DFT results

| formula | space group | functional | result | measured |
|---|---|---|---|---|
| barium zinc germanate | P6<sub>3</sub>, #173 | r2SCAN+rVV10 | calculated smallest direct gap 3.64 eV | - |
| α-antimony(III,V) oxide | - | HSE06 hybrid DFT | calculated smallest direct gap 3.36 eV | band gap = 3.26 eV (powder, UV-vis absorption at room temperature) |
| Ca₂ZnIrO₆ | C2/m, #12 | HSE06 hybrid DFT | calculated smallest direct gap 1.94 eV | - |
| CaP | P-62m | HSE06 hybrid DFT | calculated smallest direct gap 1.74 eV | - |
| bismuth(III) telluride | Fmm2, #42 | HSE06 hybrid DFT | calculated smallest direct gap 0.79 eV; calculated E<sub>gap</sub> with SO coupling 0.17 eV; calculated minimum vertical band gap in the presence of SOC 0.19 eV | Bi2Te3 (R-3m): smallest direct gap = 0.18 eV; Bi2Te3 (rhombohedral tetradymite, R-3m): band gap = 0.13 eV (earlier experiments) |
| CdInSbTe | R3m | HSE06 hybrid DFT | calculated smallest direct gap 0.73 eV; density 5.61 g cm⁻³; energy relative to competing phases 20 meV per atom | - |
| PbB<sub>2</sub>Cl<sub>8</sub> | C2/c, #15 | r2SCAN+rVV10 | calculated smallest direct gap 4.57 eV; calculated E<sub>gap</sub> with SO coupling 3.57 eV | - |
| lithium hydrogen difluoride | R-3m, #166 | HSE06 hybrid DFT | calculated smallest direct gap 10.72 eV; calculated E<sub>gap</sub> with SO coupling 10.66 eV | - |
| LiSr<sub>2</sub>ReO<sub>6</sub> | I4/m, #87 | HSE06 hybrid DFT | calculated smallest direct gap 3.30 eV; calculated E<sub>gap</sub> with SO coupling 3.27 eV; calculated minimum vertical band gap in the presence of SOC 3.28 eV | - |
| K<sub>3</sub>Cu<sub>2</sub>FeF<sub>9</sub> | P-3m1, #164 | HSE06 hybrid DFT | calculated smallest direct gap 1.80 eV | - |
| Rb<sub>2</sub>KAgO<sub>2</sub> | Pnnm, #58 | HSE06 hybrid DFT | calculated smallest direct gap 3.11 eV; calculated E<sub>gap</sub> with SO coupling 2.98 eV | - |
| Cs<sub>3</sub>RbTl<sub>2</sub>H<sub>6</sub> | P-3m1, #164 | HSE06 hybrid DFT | calculated smallest direct gap 2.51 eV; calculated E<sub>gap</sub> with SO coupling 2.05 eV; calculated minimum vertical band gap in the presence of SOC 2.32 eV | - |